Compound & Symmetry & Case & Theory & Remark & Result & lab value \\
\hline
Fe$_3$PdSb$_8$ & P2/m, #10 & - & r²SCAN & - & bulk modulus 84 GPa & - \\
Hg$_2$Te$_2$Se$_3$S & Cm, #8 & - & rVV10 & - & lowest optical phonon at the zone centre (negative if imaginary) -33.50 cm⁻¹ & - \\
RuB2-type OsB$_2$ & - & - & HSEsol & - & volume 9 Å³/atom & volume 9.18 Å³/atom (diffraction) \\
CaTlInBr$_2$Cl$_2$ & Cm, #8 & - & r²SCAN & - & density 4.228 g/cm³; mean distance to the nearest neighbour 2.884 Å; lattice constant a 13.64 Å; lattice constant b 4.173 Å; lattice constant c 9.055 Å; β of the conventional cell 116.0 ° & - \\
Ce$_2$TiPdAs$_2$O$_2$ & P-4m2, #115 & - & HSE & - & theoretical band gap 0.6 eV & - \\
Hf2Ru3In & P4/mmm & - & r²SCAN & - & field gradient Vzz (Hf) 3.50 ×10²¹ V/m²; field gradient's asymmetry (Hf) 0.00; quadrupole coupling size (Hf) 285 MHz; highest NQR line (Hf) 61.2 MHz; field gradient Vzz (In) -4.08 ×10²¹ V/m²; field gradient's asymmetry (In) 0.00 & - \\
Sr$_3$Mn$_2$ZrO$_9$ & P-3m1, #164 & - & r2SCAN+U & - & mean Bader charge (Sr) 1.63 e; mean Bader charge (Mn) 2.03 e; mean Bader charge (Zr) 2.60 e; mean Bader charge (O) -1.28 e & - \\
Zn$_3$Ta$_{14}$S$_{24}$ & P1, #1 & - & r²SCAN & - & elastic constant (C11) 217 GPa; elastic constant (C12) 57.5 GPa; elastic constant (C13) 52.6 GPa; elastic constant (C22) 222 GPa; elastic constant (C23) 52.2 GPa; elastic constant (C33) 173 GPa & - \\
quartz (SiO$_2$) & P3$_2$21, #154 & $\mathrm{B_{Si}}$-$\mathrm{F_{O}}$ pair & PBE0 & B_Si–F_O(-2) has rearranged away from the named sites & binding energy (positive if they attract) (B_Si(-1) + F_O(-1) → B_Si–F_O(-2)) -0.91 eV & - \\
Mg$_6$Ga$_5$ & C2/m, #12 & - & r²SCAN & - & reflectance (450 nm) 80 %; reflectance (550 nm) 79 %; reflectance (633 nm) 77 %; reflectance (650 nm) 77 % & - \\
Mg$_2$GaSn$_2$ & Cmc2$_1$, #36 & - & r²SCAN & - & mean Bader charge (Mg) 1.47 e; mean Bader charge (Ga) -0.60 e; mean Bader charge (Sn) -1.17 e & - \\
AgBiZrS$_4$ & Imma, #74 & - & r²SCAN & - & rms displacement along one axis at 298 K (Ag) 0.141 Å; rms displacement along one axis at 298 K (Bi) 0.112 Å; rms displacement along one axis at 298 K (Zr) 0.102 Å; rms displacement along one axis at 298 K (S) 0.103 Å & - \\
HgSn$_8$Se$_8$ & P2$_1$3, #198 & non-spin-polarized & r2SCAN+rVV10 & - & formation energy -0.4 eV/atom & - \\
GaAl$_4$P$_4$As & Cm, #8 & - & r²SCAN & - & formation energy -0.7 eV/atom & - \\
Ca$_2$Mn$_{12}$P$_7$ & P-6, #174 & - & r²SCAN & - & elastic constant (C11) 171 GPa; elastic constant (C12) 47.0 GPa; elastic constant (C13) 33.7 GPa; elastic constant (C33) 171 GPa; elastic constant (C44) 68.1 GPa & - \\
α-LaS$_2$ & - & hole carriers & HSE06 + SOC & - & Seebeck coefficient at 900 K (doping 1e+18 per cm³) 689 μV/K; Seebeck coefficient at 900 K (doping 1e+19 per cm³) 492 μV/K; Seebeck coefficient at 900 K (doping 1e+20 per cm³) 294 μV/K; Seebeck coefficient at 900 K (doping 1e+21 per cm³) 101 μV/K & - \\
TiNi$_4$S$_4$ & I-42m, #121 & - & GGA-PBEsol & - & density of states within about 0.2 eV of the Fermi level 0.785 states/eV per atom; shear modulus (Hill average) 38.87 GPa; Young's modulus (Hill average) 105.6 GPa; elastic constant C11 170.2 GPa; elastic constant C12 96.00 GPa; elastic constant C13 105.2 GPa & - \\
KCuMgS$_2$ & P2/c, #13 & - & r²SCAN & - & r2SCAN gap without the coupling 2.78 eV & - \\
2H-CuGaO2 & P63/mmc & - & GGA-PBEsol & without LO-TO splitting & highest zone-center phonon frequency 749 cm-1 & CuGaO2 (rhombohedral delafossite, R-3m): highest zone-centre phonon 729 cm⁻¹ (Raman spectroscopy) \\
Ti$_9$InGa$_2$ & P4/mmm, #123 & - & r²SCAN & - & log moment slope with log volume 4.90; hydrostatic bulk modulus 109 GPa & - \\
Cu2Zn7Ga2 & C2/m & - & r²SCAN & elastically unstable & elastic constant (C46) -4.4 GPa & - \\
P63/m PrBr3(10-10) on R-3m RbSmS2(10-14) & - & - & r2SCAN+rVV10 with HSE06 band edges & 4f levels left out & valence offset (film less substrate) -1.22 eV; conduction offset (film less substrate) 0.00 eV & - \\
PbCu$_{16}$In$_8$B$_7$Se$_{31}$Br & P1, #1 & - & r2SCANh & - & formation energy -0.4 eV/atom & - \\
CuHg$_2$BS$_4$ & I-4, #82 & $\mathrm{V_{B}}$ defect & r2SCAN with HSE06 band edges & - & unpaired electrons (charge +3) 0.00; unpaired electrons (charge +1) 0.00; unpaired electrons (charge 0) 1; unpaired electrons (charge -1) 0.00; unpaired electrons (charge -3) 0.00 & - \\